DFT results

- Sr4GaSn3 (Pmm2): r2SCAN resistivity times mean free path along worst axis 463 ×10⁻¹⁶ Ω m²
- KNa2LiBr4 (Cmcm): HSE06 calculated band gap 5.5 eV
- Ti5S4 (I4/m): r2SCAN unscreened plasma energy of free electrons 2.35 eV, least unscreened plasma energy over polarisations 2.24 eV, lowest plasmon 21.24 eV, plasmonic quality −ε1/ε2 at 633 nm 0.05, sunlight absorbed by an opaque piece 45 %, daylight through a 10 nm film 32 %
- Cu2S (Imm2): r2SCAN states at the Fermi level per eV per atom of its element (Cu 3d) 0.003, states at the Fermi level per eV per atom of its element (S 3p) 0.006
- cubic BAs, N-on-As substitution (NAs), in the growth that favours it most: r²SCAN with HSE06 band edges formation energy with Fermi level at valence band top (charge 0) 3.86 eV, formation energy with Fermi level at valence band top (charge -1) 5.50 eV
- LaTi2Si2N (I4/mmm): r2SCAN (remark: doubtful: the average over energy may be far from the value at the Fermi level itself, and can even change the other way) density of states within about 0.2 eV of the Fermi level 0.896 states/eV per atom
- ThCo2(101) (I41/amd): r2SCAN surface energy 1.6 J/m2
- NaErO2 (C2/c), Cr-on-Er substitution (CrEr), site 4e at 0 0.31 0.25: DD-RSH-CAM (remark: 4f levels left out) transition level above valence band (-1/-2) 7.45 eV, transition level below conduction band (-1/-2) 0.10 eV
- Ba3Sc2O5S (P4/mmm), holes: r²SCAN + SOC Seebeck coefficient at 300 K (doping 1e+18 per cm³) 577 μV/K, Seebeck coefficient at 300 K (doping 1e+19 per cm³) 380 μV/K, Seebeck coefficient at 300 K (doping 1e+20 per cm³) 195 μV/K, Seebeck coefficient at 300 K (doping 1e+21 per cm³) 76 μV/K
- YRhP (I41md): r2SCAN nearest neighbours (Rh–P) 2.32 Å, nearest neighbours (Y–P) 3.00 Å
- SrIn4Ge2 (Cmmm): r2SCAN interband ε2 (3 eV) 13, interband ε2 (5 eV) 3.3
- C10H22Br2N4O2 (P-1): r²SCAN + SOC valence spin splitting 0.00 meV, valence spin splitting coefficient α 0.00 eV Å, conduction spin splitting 0.00 meV, conduction spin splitting coefficient α 0.00 eV Å
- CaY2GeC (P4/mmm): r2SCAN interband ε2 (3 eV) 15, interband ε2 (5 eV) 6.6
- PrZnSbO (P4/nmm): r2SCAN mean on site force constant (Pr) 164 N/m, mean on site force constant (Zn) 64 N/m, mean on site force constant (Sb) 105 N/m, mean on site force constant (O) 138 N/m
- Mn2TiSi (P4/mmm): r2SCAN net magnetic moment 0.8 μB/atom
- Ca2Au3 (Immm): r2SCAN absorption of a small sphere in water (400 to 700 nm) 30 μm²/μm³, absorption of a small sphere in water (700 to 1350 nm) 9.0 μm²/μm³
- Mg8Pd2In (C2/m): r2SCAN mean Bader basin volume (Mg) 8.0 Å³, mean Bader basin volume (Pd) 50.9 Å³, mean Bader basin volume (In) 52.2 Å³
- MgZnO2 (I-42d), holes: HSE06 + SOC Seebeck coefficient at 300 K (doping 1e+18 per cm³) 716 μV/K, Seebeck coefficient at 300 K (doping 1e+19 per cm³) 518 μV/K, Seebeck coefficient at 300 K (doping 1e+20 per cm³) 327 μV/K, Seebeck coefficient at 300 K (doping 1e+21 per cm³) 160 μV/K
- Cu2MgSiTe4 (I-42m), Te vacancy (VTe): r²SCAN+rVV10 with HSE06 band edges (remark: further charges may be stable) unpaired electrons (charge +1) 1, unpaired electrons (charge 0) 0.00
- Ga2SbP (I-42d): r2SCAN shear modulus 45 GPa, Young's modulus 111 GPa
- BaSe3 (P-421m), at 1.5 GPa: PET-MAD-S 1.6 (machine-learned potential) mean lattice thermal conductivity at 300 K 1.273 W/(m K), lattice thermal conductivity across the c axis at 300 K 1.267 W/(m K), lattice thermal conductivity along the c axis at 300 K 1.284 W/(m K), mean lattice thermal conductivity at 300 K with a single isotope of each element 1.281 W/(m K); vs observed: BaSe3 (P-421m) at ambient pressure: thermal conductivity = 1.07 W/(m K) (polycrystal, 295 K, total thermal conductivity of a semiconductor)
- GdCoSi2(001) (Cmcm), GdCoSi2-terminated, with GdCoSi2 beneath: r2SCAN tensile surface stress averaged over directions 1.7 N/m
- RuNi3Cu4 (Cmm2), +3.38% shear strain between [010] and [100]: vdW-DF-C09 density of states within about 0.2 eV of the Fermi level 1.226 states/eV per atom, spin polarisation near the Fermi level -28.80 %, largest spin moment on one atom 0.326 μB
- beta-GaS, n-type conduction: HSE06 + SOC Seebeck coefficient at 300 K (doping 1e+18 per cm³) -617 μV/K, Seebeck coefficient at 300 K (doping 1e+19 per cm³) -419 μV/K, Seebeck coefficient at 300 K (doping 1e+20 per cm³) -225 μV/K, Seebeck coefficient at 300 K (doping 1e+21 per cm³) -56 μV/K